DFT results

Zr5Mn4Pd in P4/mmm was studied in r2SCAN, where its V_zz at the Pd nucleus equals -1.98 ×10²¹ V/m², its η_Q(Pd) equals 0.00, its magnitude of the Pd quadrupole coupling constant equals 31.5 MHz and its highest pure quadrupole resonance frequency of palladium equals 9.46 MHz.
Within r2SCAN+rVV10, cotunnite-type SnCl2 is found to have a computed VBM–CBM gap of 3.37 eV. In experiments on it, the band gap is 3.9 eV (300 K, diffuse reflectance).
delafossite CuAlO2 in R-3m was studied in r2SCAN, where its temperature coefficient of the valence band edge at room temperature (fixed lattice) equals 0.00 meV/K, its zero-point renormalization of the valence band maximum at fixed lattice parameters equals 134 meV and its fixed-lattice ΔE_VBM(300 K) equals 132 meV.
YAgMo2O8 in C2/m was studied in r2SCAN, where its ratio of bulk to shear moduli (K/G) equals 3.03, its v_l equals 5.27 km s⁻¹, its transverse sound velocity equals 2.52 km s⁻¹, its Debye velocity equals 2.84 km s⁻¹, its θ_Debye equals 363 K and its κ_ph,min equals 1.1 W/m-K.
Within r2SCAN+rVV10, Sr12As5N2 in C2/m is found to have an intraband plasma frequency of 1.09 eV, an rms band velocity at the Fermi level of 2.65 ×10⁵ m/s, a product of resistivity and mean free path of 127 ×10⁻¹⁶ Ω m², a ħω_p,min of 1.01 eV, a largest principal plasma frequency of 1.15 eV and a resistivity scaling figure of merit ρλ for the best axis of 112 ×10⁻¹⁶ Ω m².
Within r2SCAN, CrCoGe in P6_3/mmc (remark: metallic, and in good metals electrons carry most of the heat) is found to have a PBEsol Wiedemann-Franz electronic thermal conductivity κ_el at room temperature of 15 W/m-K, a ratio of bulk to shear moduli (K/G) of 2.55, a v_l of 5.55 km s⁻¹, a transverse sound velocity of 2.81 km s⁻¹, a Debye velocity of 3.15 km s⁻¹, a θ_Debye of 405 K and a κ_ph,min of 1.2 W/m-K.
Within r2SCAN+rVV10, C5H14N2O7Se2V in P21 is found to have a number of 2p electrons per nitrogen atom in filled states of 3.1, an occupied N 2p band centre relative to the VBM of -8.25 eV, a number of 1s electrons per hydrogen atom in filled states of 0.5, an occupied H 1s band centre relative to the VBM of -6.88 eV, a number of 3d electrons per vanadium atom in filled states of 3.0 and an occupied V 3d band centre relative to the VBM of -3.53 eV.
Within GFN1-xTB (tight binding), TiW3S4Se4 in P3m1 is found to have a C44 of 7.17 GPa and a ν (Hill average) of 0.287.
Within HSE06+D3(BJ), a neutral selenium vacancy defect (site 2 of 3) in Hf2VS3Se3 in P1 (36-atom cell, μ_i = μ_i(pure element)) (remark: doubtful: it includes the strain energy of another functional's geometry) is found to have a ΔE_f of 0.44 eV.
Cs2NaInBi2 in Ibam was studied in HSE06, where its computed VBM–CBM gap equals 0.71 eV.
Within r2SCAN with HSE06 band edges, a native tantalum interstitial in tri-alpha-PbO2-type ZnTa2O6 (remark: further charges may be stable) is found to have a number of unpaired electrons per defect of charge +5 of 0.00, a number of unpaired electrons per defect of charge +3 of 0.00, a number of unpaired electrons per defect of charge +2 of 1, a number of unpaired electrons per defect of charge 0 of 1 and a number of unpaired electrons per defect of charge -1 of 0.00.
Within r2SCAN shifted to the HSE06 gap, HgGa4As4S in R3m is found to have a computed energy difference ΔE (absorption onset minus band gap) of 0.10 eV, a direct optical absorption onset E_onset at 10 μm⁻¹ of 2.44 eV, an absorption coefficient at 589 nm from direct transitions of 6.1 per μm and an ideal solar cell efficiency for a 0.5 μm thick absorber with direct absorption only of 29.1 %.
A neutral interstitial copper atom in MgHgZn4Te6 in Cm (36-atom cell, μ_i = μ_i(pure element)) was studied in r2SCAN (remark: doubtful), where its ΔE_f equals 1.84 eV.
Within r2SCAN, Ti2Nb8Rh in C2/m is found to have a number of 3d electrons per titanium atom in filled states of 2.8, a centroid of the occupied Ti 3d PDOS (E_F = 0) of -1.24 eV, a number of 4d electrons per niobium atom in filled states of 4.3, a centroid of the occupied Nb 4d PDOS (E_F = 0) of -1.77 eV, a number of 4d electrons per rhodium atom in filled states of 8.1 and a centroid of the occupied Rh 4d PDOS (E_F = 0) of -3.28 eV.
Y2PSe in R-3m was studied in r2SCAN, where its plasma frequency along the a axis equals 4.9 eV and its Drude plasma energy ħω_p in the c direction equals 3.8 eV.
Within r2SCAN, the (100) face of KTiO2(OH)·H2O in P1 is found to have a γ_surf of 0.27 J m-2.
Fe2Pd3Au3 in Pmmm was studied in r2SCAN, where its average volume per atom equals 15.4 Å³ per atom.
Within r2SCAN, Y2GeO5 in C2/c (temperature: 300) is found to have a lattice thermal conductivity along the most conductive direction at room temperature (BTE, r2SCAN) of 3.14 W/m-K, a directionally averaged lattice thermal conductivity κ_l at room temperature for a monoisotopic composition (Peierls–Boltzmann equation, r2SCAN) of 3.04 W/m-K, a 4ph scattering rate Γ_4ph normalised by the total rate for heat-carrying modes at room temperature (BTE with r2SCAN force constants) of 8.7 %, a phonon MFP at 50% of cumulative κ_L at room temperature from the Boltzmann transport equation with r2SCAN of 18.4 nm, a r2SCAN-BTE κ_l ∥ a at room temperature of 3.09 W/m-K and a b-axis lattice thermal conductivity at room temperature from the Boltzmann transport equation with r2SCAN of 3.14 W/m-K.
A zinc antisite on the germanium site in LiNbO3-type ZnGeO3 was studied in HSE06 (remark: further charges may be stable), where its E(2−/−) - E_VBM equals 0.89 eV and its E_CBM - E(2−/−) equals 2.79 eV.
N-type conduction in β-HfMo2O8 was studied in r2SCAN + SOC, where its Seebeck coefficient (1e+18 cm⁻³ doping, 900 K) equals -758 uV/K, its Seebeck coefficient (1e+19 cm⁻³ doping, 900 K) equals -560 uV/K, its Seebeck coefficient (1e+20 cm⁻³ doping, 900 K) equals -363 uV/K and its Seebeck coefficient (1e+21 cm⁻³ doping, 900 K) equals -177 uV/K.
Within r2SCAN, Au2ZnSn2 in P2_1/m is found to have a bulk modulus B of 75 GPa.
Within vdW-DF3-opt1, wurtzite ZnTe in P63mc (+2.4% biaxial strain in the (10-10) plane, other dimensions held) is found to have an E(ε) − E(0) of 9.391 meV/atom and a half-trace of the in-plane stress tensor (compression negative) of 2.561 GPa.
Zr8Rh3Ag in P4/mmm was studied in r2SCAN, where its average QTAIM atomic volume of Zr equals 17.7 Å³, its average QTAIM atomic volume of Rh equals 23.2 Å³ and its average QTAIM atomic volume of Ag equals 24.2 Å³.
ScPd3In2 in P4/mmm was studied in r2SCAN, where its average volume per atom equals 17.6 Å³ per atom.
Within PET-OMat-S (machine-learned potential), ordered AlP0.5As0.25Sb0.25 in R3m is found to have a lowest optical-branch frequency at the BZ center (negative for an imaginary mode) of 47.14 cm-1, a κ_l,avg (300 K) of 24.13 W/m-K, a lattice thermal conductivity κ_⊥ (normal to c) at room temperature of 30.53 W/m-K, a lattice thermal conductivity κ_L along c at room temperature of 11.32 W/m-K and a κ_l,avg (300 K, no isotope scattering) of 24.31 W/m-K.
Within HSE06 + SOC, p-type carriers in ScAuSi in P-6m2 is found to have a maximum PF/τ at room temperature of 0.96 ×10¹⁰ W/(m K² s), a maximum PF/τ at 600 K of 3.3 ×10¹⁰ W/(m K² s) and a maximum PF/τ at 900 K of 5.5 ×10¹⁰ W/(m K² s).
Within r2SCAN, Pd6As2Se in C2/m is found to have a free-carrier plasma energy without interband screening of 3.92 eV, a lowest principal unscreened plasma frequency of 3.03 eV, a lowest-energy plasmon of 16.38 eV, a plasmonic figure of merit −ε′/ε″ at 633 nm of 0.28, a percentage of solar radiation absorbed by an opaque slab of 39 % and a light transmittance τ_v of a 10 nm layer of 27 %.
Within r2SCAN shifted to the HSE06 gap, PdGaTeO6 in C2/c is found to have a computed energy difference ΔE (absorption onset minus band gap) of 0.03 eV, a direct optical absorption onset E_onset at 10 μm⁻¹ of 2.10 eV, an absorption coefficient at 589 nm from direct transitions of 11 per μm and an ideal solar cell efficiency for a 0.5 μm thick absorber with direct absorption only of 29.1 %.
Within PET-OMAD-S+D3(BJ) (machine-learned potential), Al3PAs2 in P6_3mc ([1-100] axis strained uniaxially by -1%) is found to have a κ_l,avg (300 K) of 33.62 W/m-K, a lattice thermal conductivity κ_⊥ (normal to c) at room temperature of 36.72 W/m-K, a lattice thermal conductivity κ_L along c at room temperature of 27.44 W/m-K and a κ_l,avg (300 K, no isotope scattering) of 33.62 W/m-K.
ε-Ag2V4O11 in C2/m was studied in DD-RSH-CAM with spin-orbit coupling, where its computed E_g^dir − E_g (DD-RSH-CAM) equals 0.17 eV.
Within r2SCAN+rVV10 with HSE06 band edges, a potassium vacancy defect in K3AlAs2 in P-1 (2i, frac. coords. 0.22 0.58 0.26, growth conditions minimizing the defect's E_form) (remark: further charges may be stable) is found to have a formation energy (charge 0, Fermi level at VBM) of 0.39 eV and a formation energy (charge -1, Fermi level at VBM) of 0.77 eV.
A nitrogen-on-oxygen substitution in Lu3Ga5O12 garnet was studied in r2SCAN with HSE06 band edges, where its 0–0 transition energy for electron capture starting from charge state 0 equals 2.78 eV, its E_rel (e⁻ capture at q = 0) equals 1.19 eV, its avg. phonon energy (e⁻ capture at q = 0) equals 52 meV, its lower bound on the HR factor for electron capture at charge 0 equals 22.9, its classical activation energy for non-radiative electron capture by a centre of charge 0 equals 0.53 eV and its peak emission energy E_em for electron capture at charge 0 (if radiative) equals 1.59 eV.